Simulation summary

Compound	Symmetry	System	Method	Calculated band gap E_g [eV]	lab value
C18H10Cl2O2S2	P-1	at 1.5 GPa	GW (G0W0@HSE06)	3.0	C18H10Cl2O2S2 (P-1) at ambient pressure: optical gap 2.08 eV (295 K, optical spectroscopy)
BaHgSbH	P3m1	-	HSE06	0.5	-